First-principles data

Sc5Ti3N8 (R-3m), (01-12) surface, ending in Sc2Ti2N4 over Sc3TiN4
functional: DFT (r2SCAN)
work function: 2.50 eV

Ru2Sn3 (P-4c2), (100) surface, ending in Sn over 2 Ru
functional: DFT (r2SCAN)
work function: 4.57 eV

Ca5Zn3 (I4/mcm), (001) surface, ending in Zn over 2 Ca
functional: DFT (r2SCAN)
work function: 3.55 eV

TbNi2P2 (I4/mmm), (001) surface, no spin
functional: DFT (r2SCAN)
work function: 2.68 eV

TiCrMnAl(110) surface (F-43m, cubic), d_slab = 8.4 Å
functional: DFT (LDA)
work function: 4.59 eV

LaIrAl (P-62m), (10-10) surface, 18.3 Å film
functional: DFT (PBEsol)
work function: 2.59 eV

Nb6RhPd(100) surface (Pm-3, cubic), Nb2Pd termination above Nb
functional: DFT (r2SCAN)
work function: 4.26 eV

Zr4TiSiSb2(110) surface (I4/mcm, tetragonal)
functional: DFT (r2SCAN)
work function: 3.98 eV

ZrTiAs(110) surface (I4/mmm, tetragonal)
functional: DFT (r2SCAN)
work function: 3.69 eV

HfSn4SSe9, point defect Al_Sn (site 2 of 4) in a sheet, doped with 12.5% aluminum
functional: MGGAC
remark: doubtful
work function: 6.78 eV

Sc3ZrO(111) surface (P4/mmm, tetragonal)
functional: r2SCAN+rVV10
work function: 3.87 eV

V3Te2(001) surface (I4/mmm, tetragonal)
functional: DFT (r2SCAN)
work function: 4.08 eV

AuAgSb(110) surface (F-43m, cubic), d_slab = 13.6 Å
functional: optB88-vdW
work function: 4.89 eV

Ba3Au2Ge4, (001) slab, ~9 Å thick, indexed on the ordered crystal's axes, outermost Ba replaced by Ca
functional: DFT (PBEsol)
work function: 3.89 eV

RuSb2O6(110) surface (P42/mnm, tetragonal)
functional: DFT (r2SCAN)
work function: 5.44 eV

YCu4Au (F-43m), (110) surface, ending in half a plane of Cu over YCu2Au
functional: DFT (r2SCAN)
work function: 4.15 eV

hexagonal Laves phase HfFe2(10-11) surface, a half layer of Fe termination above 2 Fe
functional: DFT (r2SCAN)
work function: 3.92 eV

fcc Y (Fm-3m), (311) surface
functional: DFT (r2SCAN)
work function: 2.98 eV
experiment: Y (P63/mmc): work function 3.1 eV (photoelectric measurement)

YRh3O6(110) surface (Cmmm, orthorhombic), 1.5 O (out of 2 O) termination above YRh
functional: DFT (r2SCAN)
work function: 5.42 eV

MgIn2Ga(110) surface (I-4m2, tetragonal), d_slab = 4.4 Å
functional: optB88-vdW
work function: 3.83 eV

Ti6NO(10-11) surface (P-31c, trigonal), d_slab = 8.0 Å
functional: BEEF-vdW
work function: 3.41 eV

BaYPd2As2(0001) surface (P-3m1, trigonal), a half layer of Ba termination above PdAs
functional: DFT (r2SCAN)
work function: 1.39 eV

HfZrSbAs(11-20) surface (P-3m1, trigonal), d_slab = 7.7 Å
functional: DFT (PBEsol)
work function: 4.12 eV

Ca2Mn3CuGe4 (P-4m2), (001) surface, ending in half a plane of Ca over Ge and MnCu
functional: DFT (r2SCAN)
work function: 2.56 eV

B2 TiCo(211) surface (Pm-3m, cubic)
functional: DFT (r2SCAN)
work function: 3.67 eV

Ta5Re3(103) surface (P4/mmm, tetragonal)
functional: DFT (r2SCAN)
work function: 4.47 eV

Mg2Tl(10-10) surface (P-62m, hexagonal), d_slab = 21.1 Å
functional: HSEsol
work function: 3.89 eV

Y2In(11-20) surface (P63/mmc, hexagonal), Y2In termination above Y2In
functional: DFT (r2SCAN)
work function: 3.35 eV

Y2RuIrGa (Imm2), (110) surface, ending in Ga over Y
functional: DFT (r2SCAN)
work function: 3.53 eV

Mg2AgSn(001) surface (P4/mmm, tetragonal), a half layer of Sn termination above Mg
functional: DFT (r2SCAN)
work function: 4.46 eV

Ni4Pt(101) surface (I4/m, tetragonal), Ni termination above Ni and Pt
functional: DFT (r2SCAN)
work function: 4.50 eV

Sc2Mg2Ag2AuZn(001) surface (P-4m2, tetragonal), AgAu termination above ScMg
functional: DFT (r2SCAN)
work function: 4.21 eV